intermetallic Lu<sub>2</sub>IrPd (Fm-3m) was studied in r²SCAN, where its cell volume per atom equals 19.1 Å³ per atom.

Within r²SCAN, SrPt4Si4 (I422) is found to have a cell volume per atom of 18.4 Å³ per atom.

Se (C2/c) was studied in r2SCAN+D3, where its cell volume per atom equals 24.6 Å³ per atom. In the lab, Se (P21/c) shows a volume of 28.47 Å³/atom (173 K, diffraction).

Within GGA-PBE, Hg2SeTe (R3m) is found to have a cell volume per atom of 33.8 Å³ per atom.

Within GGA-PBE, Al<sub>4</sub>AsSb<sub>3</sub> (R3m) is found to have a cell volume per atom of 28.6 Å³ per atom.

Within GGA-PBEsol, hexagonal CdSe (-3% biaxial strain in the (0001) plane) is found to have a cell volume per atom of 27.3 Å³ per atom. In the lab, unstrained CdSe (P63mc) shows a volume of 28.05 Å³/atom (diffraction).

Within r²SCAN, AsCoFeO<sub>5</sub> (C2/c) is found to have a cell volume per atom of 11.8 Å³ per atom.

layered lithium cobalt dioxide (No. 166) (at 6 GPa) was studied in WC, where its cell volume per atom equals 7.8 Å³ per atom. When LiCoO2 (R-3m) at ambient pressure is measured, the volume is 8.04 Å³/atom (298 K, diffraction).

the lithium chromium oxide LiCrO<sub>2</sub> (Fd-3m) was studied in r2SCAN+U, where its cell volume per atom equals 8.7 Å³ per atom. When LiCrO2 (R-3m) is measured, the volume is 8.76 Å³/atom (diffraction).

Within GGA-PBEsol, AlCNb<sub>2</sub> MAX phase (P6<sub>3</sub>/mmc) (-1.5% biaxial strain in the (10-10) plane) is found to have a cell volume per atom of 14.0 Å³ per atom.

Within vdW-DF, intermetallic Au<sub>3</sub>Pb (Pm-3m) is found to have a cell volume per atom of 22.4 Å³ per atom.

the magnesium beryllium oxide MgBeO<sub>2</sub> (P3m1) (+0.5% uniaxial strain along [1-100]) was studied in LDA, where its cell volume per atom equals 9.2 Å³ per atom.